First-principles data

ZnHg2PbTeS3 (space group #25)
functional: r²SCAN
computed energy gap: 1.22 eV

Sn2NpK3Te6 (space group #12)
functional: r²SCAN+rVV10
computed energy gap: 0.00 eV

MnZnSnAgSe4 (space group #5), collinear up-up-down state
functional: LDA
computed energy gap: 0.00 eV

In2ScS4 (space group #74)
functional: r²SCAN
computed energy gap: 0.00 eV

WAlGaO6 (space group #163)
functional: HSE
computed energy gap: 3.74 eV

Mg6Se5S (space group #12)
functional: HSE
computed energy gap: 2.80 eV

ScZn2LiSe4 (space group #121), at p = 0.5 GPa
functional: r²SCAN
computed energy gap: 2.56 eV

Sr2GeO2Se2 (space group C2/m)
functional: GGA-PBEsol
computed energy gap: 1.51 eV

InK3P2 (space group #72)
functional: r²SCAN+rVV10
computed energy gap: 1.24 eV

GaAgMgCa (space group #216)
functional: HSE
computed energy gap: 0.00 eV

LiGaSiO4 (space group R3)
functional: HSE
computed energy gap: 6.15 eV

WIn3O7 (space group #1)
functional: r²SCAN+U
computed energy gap: 1.05 eV

alpha-NiS
functional: r²SCAN0
computed energy gap: 3.73 eV
measured: band gap 0.15 eV (hexagonal NiAs-type, low-temperature phase, single crystal, optical reflectivity)

C4H11NO2S (space group #31)
functional: r²SCAN+rVV10
computed energy gap: 6.60 eV

Ru2Ti (space group #187), in the unit cell of MoRu2
functional: HSE
computed energy gap: 0.00 eV

RbNaN2H4 (space group #62)
functional: HSE
computed energy gap: 3.55 eV

Ir2Si3Te3 (space group #148)
functional: r²SCAN+rVV10
computed energy gap: 1.13 eV

AmRb2Br6 (space group #12)
functional: HSE
computed energy gap: 1.05 eV

Li2Np2VS6 (space group C2/m)
functional: HSE
computed energy gap: 1.36 eV

In2Au3Ag6 (space group #12)
functional: r²SCAN
computed energy gap: 0.00 eV

C14H18N4O3 (space group #2)
functional: HSE
computed energy gap: 4.31 eV

wolframite InTaO4 (space group P2/c), +1% uniaxial strain along [010]
functional: HSE
computed energy gap: 5.32 eV

Ba2V2Se5 (space group P-1)
functional: r²SCAN
computed energy gap: 0.13 eV

RuPd3Ge4 (space group Pm)
functional: SOGGA11
computed energy gap: 0.00 eV